Computed values

| Compound | Symmetry | System | observed | Theory | Remark | Result |
|---|---|---|---|---|---|---|
| Ba2H4P2O6(HPO3) | P1 | treated as non-magnetic | - | r²SCAN | - | E_form -2.1 eV per atom |
| HfZrSn2O8 | P2 | - | - | r²SCAN | - | m*_DOS,e 0.43 m0; electron effective mass in the lightest direction 0.43 m0; maximum directional electron effective mass 0.46 m0; energy of the next band above the CBM at the same k-point, relative to the CBM 1.42 eV; hole DOS mass 10.38 m0; effective hole mass mh* along the direction of smallest mass 3.36 m0 |
| Rb3H2(OH) | Pm | - | - | the Bethe-Salpeter equation (on r2SCAN's bands) | - | BSE binding energy of the lowest singlet exciton 1.082 eV; energy separation from S1 to the first bright excitonic state 0.000 meV; offset above S1 of the lowest singlet exciton that is not optically dark 0.000 meV; total oscillator strength density of the lowest-lying bright exciton 2.68 per nm³; singlet–triplet energy gap ΔEST 456.8 meV |
| K3TlF6 | Pn-3 | - | K3TlF6 (Fd-3): volume 17.80 Å³/atom (diffraction) | r²SCAN | - | mean atomic volume 19 Å³ per atom |
| moissanite-6H (SiC) | - | -0.8% [0001] uniaxial strain | SiC (6H, P63mc): thermal conductivity 4.9 W/(cm K) (single crystal, in the basal plane, 300 K, n-type, N impurity 1e17 per cm3, longitudinal heat flow); unstrained SiC (6H, P63mc): thermal conductivity 5 W/(cm K), thermal conductivity 273 W/(m K) (single crystal, along c, 300 K, semi-insulating) | PBEsol | - | wavenumber of the lowest-lying optical phonon at the Brillouin zone centre (negative if imaginary) 140.0 cm-1; κl,avg (300 K) 369.4 W m⁻¹ K⁻¹; basal-plane (⊥ c) lattice thermal conductivity at room temperature 422.5 W m⁻¹ K⁻¹; c-axis phonon thermal conductivity κph at room temperature 263.2 W m⁻¹ K⁻¹; average κL at room temperature (isotopically pure) 417.5 W m⁻¹ K⁻¹ |
| CsVS2 | Immm | - | - | r2SCAN+rVV10 | - | calculated min. direct gap 0.65 eV |
| rock-salt SrS | Fm-3m | - | zone-centre TO phonon 194 cm⁻¹ (NaCl type) | PBEsol | without LO-TO splitting | highest optical phonon frequency at Γ 185 cm-1 |
| Li2Ni2ZnGa3 | Pn-3m | - | - | PBE | - | mass density 6.56 g/cm^3; cohesive energy of the solid 3.08 eV per atom; density of states at the Fermi level 0.30 per eV per atom |
| Co5O8 | F-43m | - | - | r2SCAN+rVV10 | - | maximum local moment m_max 2.63 μ_B; magnetic polarization J 0.47 T; spin polarization ratio at the Fermi energy (absolute value) 100 %; energy by which FM order is favored over the best competing order 29 meV per magnetic atom |
| sphalerite-type CdTe | - | -3% [111] uniaxial strain | unstrained CdTe (F-43m): volume 34.01 Å³/atom (diffraction) | PBEsol | - | mean atomic volume 34 Å³ per atom |
| LaH | P63/mmc | - | - | r²SCAN | - | density of states within about 0.2 eV of the Fermi energy 0.623 states/eV per atom; average Fermi velocity 3.249 10⁵ m/s |
| Pd5Ga3 | Cmmm | - | - | r²SCAN | - | solar absorption efficiency of a flat surface 39 %; plasmonic figure of merit −ε′/ε″ at 633 nm 0.11; R(633 nm) 57 %; visible light transmittance of a film 10 nm thick 22 %; reflectance difference between polarizations at 633 nm 3 points; ⟨ε2^inter⟩ (λ = 800–2500 nm) 35.1 |